Simulation summary

BeZnGe2Bi4 [No. 82] was studied in SevenNet-l3i5 (machine-learned potential), where its lowest q = 0 optical phonon frequency ν_opt (minus sign if imaginary) equals 28.13 cm-1.

Within BEEF-vdW, Ba2HfTaO6 [P4/mmm] (+2% biaxial strain in the (110) plane, other dimensions held) is found to have a density of states within about 0.2 eV of the Fermi energy of 0.276 states/eV per atom, a total energy per atom referenced to zero strain of 12.81 meV per atom and a direction-averaged in-plane stress σip (positive for tension) of 7.026 GPa.

Within GGA-PBEsol, RuMo3 [No. 71] is found to have a lowest q = 0 optical phonon frequency ν_opt (minus sign if imaginary) of 93.76 cm-1.

C24H32Lu2O22 [No. 2] was studied in r²SCAN+rVV10, where its ⟨q_Bader⟩(Lu) equals 2.33 e, its ⟨q_Bader⟩(H) equals 0.43 e, its ⟨q_Bader⟩(C) equals 0.41 e and its ⟨q_Bader⟩(O) equals -1.28 e.

Hf4C3N [No. 221] (spin-orbit: if heavy) was studied in Ziman's formula (on r²SCAN's electron-phonon coupling, with PBEsol's spin-orbit correction), where its r2SCAN phonon-limited temperature coefficient of resistivity α at 300 K with any correction for spin-orbit coupling equals 0.479 % per K.

Within r²SCAN, Ag2Cr2O7 [P-1] is found to have a conduction-band Fröhlich electron–phonon coupling constant of 4.16, a polaron binding energy for electrons of 111 meV, a polaron mass for electrons of 12 m0, a hole Fröhlich coupling constant of 3.10, a binding energy of the hole polaron of 82 meV and a polaron mass for holes of 4.6 m0.

V2MnCs2O6Br2 [No. 35] was studied in r²SCAN+U, where its density of states effective mass for electrons equals 15 m0, its effective density of states in the conduction band at 300 K equals 1.5e+21 cm^-3, its separation between the lowest conduction band and the next one of the same spin equals 0.01 eV, its hole mass equals 12 m0, its DOS effective mass m*_DOS (holes) equals 12 m0 and its valence band effective density of states Nv at 300 K equals 1e+21 cm^-3.

Within r²SCAN, Ga6VTi5 [No. 71] is found to have a mean Bader basin volume V_Bader of Ti of 11.7 Å³, a mean Bader basin volume V_Bader of V of 12.9 Å³ and a mean Bader basin volume V_Bader of Ga of 18.5 Å³.

GaAl2P3 [No. 71] was studied in r²SCAN-L (remark: doubtful: it includes the strain energy of another functional's geometry), where its E_form equals -0.24 eV atom⁻¹.

NiAgF3 [No. 63] was studied in r²SCAN+U and HSE06, where its optical permittivity ε_opt equals 2.82, its ε_ionic equals 4.40, its refractive index (RI) equals 1.68, its double refraction equals 0.040, its sub-gap reflectivity R equals 0.064 and its electronic polarisability equals 5.43 Å³ per formula unit.

PuRb3F6 [No. 14] was studied in r²SCAN+U, where its ΔE_hull equals 32 meV per atom and its volumetric mass density equals 4.66 g/cc.

RbCON4H(001) [No. 2] (outermost layer O, subsurface C, from the bulk band edges) was studied in r²SCAN, where its surface electron affinity equals 1.39 eV.

EuPO4 [P21/c] was studied in r²SCAN, where its dNN(P–O) equals 1.53 Å and its dNN(Eu–O) equals 2.41 Å.

As measured, Ta (bcc, Im-3m) has a mean surface energy of 2.8 J/m². The (001) surface of beta-Ta [P42/mnm] (ending in 11 Ta over 4 Ta and, on the other side, ending in 4 Ta over 11 Ta) was studied in r²SCAN, where its averaged surface energy E_surf equals 2.91 J m-2 and its isotropic part of the mean tensile surface stress equals 3.1 N/m.

Nb6WBi [I4/mmm] was studied in r²SCAN, where its modulus of elasticity in shear equals 64 GPa and its Young's modulus of elasticity equals 172 GPa.

A neutral missing Zr atom in AlAg2Zr2 [No. 139] (Zr-rich growth conditions) was studied in r²SCAN, where its defect formation enthalpy ΔHf equals 2.03 eV.

Within GGA-PBEsol, InAu2Ba [No. 166] is found to have a lowest q = 0 optical phonon frequency ν_opt (minus sign if imaginary) of 50.02 cm-1, a 300 K lattice-scattering resistivity in the basal plane of 19.60 micro-ohm cm, a phonon resistivity ρph parallel to c at T = 300 K of 87.82 micro-ohm cm, an electron-phonon coupling constant λ of 0.716 and an electron MFP at 300 K of 5.716 nm.

Within r²SCAN, AlV4Si2As5 [No. 35] is found to have a bulk elastic modulus of 144 GPa.

In the lab, Rh2Sm (Fd-3m) shows a = 7.537 Å (powder X-ray diffraction at room temperature). Within rVV10, C15 Rh2Sm is found to have a lattice constant a of 7.675 Å.

Within r²SCAN, Y3AgAu2Zn2In [Amm2] is found to have a modulus of elasticity in shear of 32.1 GPa, a Young's modulus of elasticity of 85.9 GPa, a Poisson's coefficient ν of 0.34, a volumetric mass density of 8.75 g/cc, a bulk modulus of 88.3 GPa and a universal anisotropy index A^U of 1.3.

Ir2NiSc3 [No. 164] was studied in r²SCAN, where its magnetic moment per atom equals 0.00 μB/atom.

Within r²SCAN, Au2ThGe2 [No. 139] is found to have a density of states at the Fermi energy including spin-orbit interaction of 0.30 per eV per atom.

Within PBEsol+DMFT at 600 K with a fixed double counting, TiCr2GaC2 [P63/mmc] (double counting: fixed, bands: pbesol, kelvin: 600) is found to have a spectral weight on magnetic ions normalised to the total at the poorer edge of the DMFT energy gap, assigned 0 if there is no gap or a broad band sets it of 0.00 %.

C5H9NO3S [No. 2] was studied in r²SCAN+rVV10, where its unsigned quadrupole coupling constant (QCC) of S equals 38.1 MHz and its highest S NQR frequency equals 21.1 MHz.